## Ni3Mg2Ge in R-3m, rhombohedral
PBEsol results
phonon-limited resistivity at 300 K: 11.4 μΩ cm

## InWHf2 in P4/mmm, tetragonal
r²SCAN results
phonon-limited resistivity at 300 K: 28.2 μΩ cm

## RhVTaTi in F-43m, cubic
PBEsol results
phonon-limited resistivity at 300 K: 18.5 μΩ cm

## RuHfK2O6 in Fm-3m, cubic, at the lattice parameters of K2NbRuO6
r²SCAN results
phonon-limited resistivity at 300 K: 12.6 μΩ cm

## Pt3Si in C2/m, monoclinic
PBEsol + SOC results
phonon-limited resistivity at 300 K: 37.0 μΩ cm

## Sn2Cu5Ni in Amm2, orthorhombic
r²SCAN results
phonon-limited resistivity at 300 K: 9.4 μΩ cm

## CuLa3N in P4/mmm, tetragonal
r²SCAN results
phonon-limited resistivity at 300 K: 75.2 μΩ cm

## WZrGe2Si2 in P4mm, tetragonal
r²SCAN results
phonon-limited resistivity at 300 K: 21.4 μΩ cm

## CaPtGeSi2 in I4mm
r²SCAN results
phonon-limited resistivity at 300 K: 28.9 μΩ cm

## Ru2WV3 in P4/mmm, tetragonal
r²SCAN results
phonon-limited resistivity at 300 K: 61.4 μΩ cm

## Ir2NiCuAl4 in Cmmm
PBEsol results
phonon-limited resistivity at 300 K: 9.8 μΩ cm

## AlCu2Ti in P4/mmm, tetragonal
r²SCAN results
phonon-limited resistivity at 300 K: 28.5 μΩ cm

## full-Heusler AlAu2Sc
PBEsol results
remark: doubtful: two programs disagree under PBEsol
phonon-limited resistivity at 300 K: 38.1 μΩ cm

## 1T-zirconium(IV) telluride in P-3m1, trigonal
PBEsol + SOC results
phonon-limited resistivity at 300 K: 58.0 μΩ cm

## CaLaZn2As2 in P-3m1
r²SCAN results
phonon-limited resistivity at 300 K: 96.9 μΩ cm

## Sn4Ni3 in R-3m, rhombohedral
r²SCAN results
phonon-limited resistivity at 300 K: 7.0 μΩ cm
measured: Sn4Ni3 (monoclinic, C2/m): resistivity 28.5 μΩ cm

## ScTiAl6 in P-6m2
r²SCAN results
phonon-limited resistivity at 300 K: 21.6 μΩ cm

## In2ZnNb in P4/mmm, tetragonal
PBEsol results
phonon-limited resistivity at 300 K: 41.5 μΩ cm

## AlCu3 in R-3m, rhombohedral
PBEsol results
phonon-limited resistivity at 300 K: 4.7 μΩ cm

## TiTaB2 in Amm2
r²SCAN results
phonon-limited resistivity at 300 K: 12.0 μΩ cm

## trigonal iridium ditelluride
r²SCAN results
phonon-limited resistivity at 300 K: 45.0 μΩ cm
measured: IrTe2 (C2/m): resistivity 120 μΩ cm (polycrystal, 300 K, PPMS resistivity)

## Al2Ag in P-3m1, trigonal
r²SCAN results
phonon-limited resistivity at 300 K: 4.9 μΩ cm

## RhScSi2 in Pnma, orthorhombic
r²SCAN results
phonon-limited resistivity at 300 K: 41.0 μΩ cm

## Ti3P-type Ta3Si
PBEsol results
phonon-limited resistivity at 300 K: 130.0 μΩ cm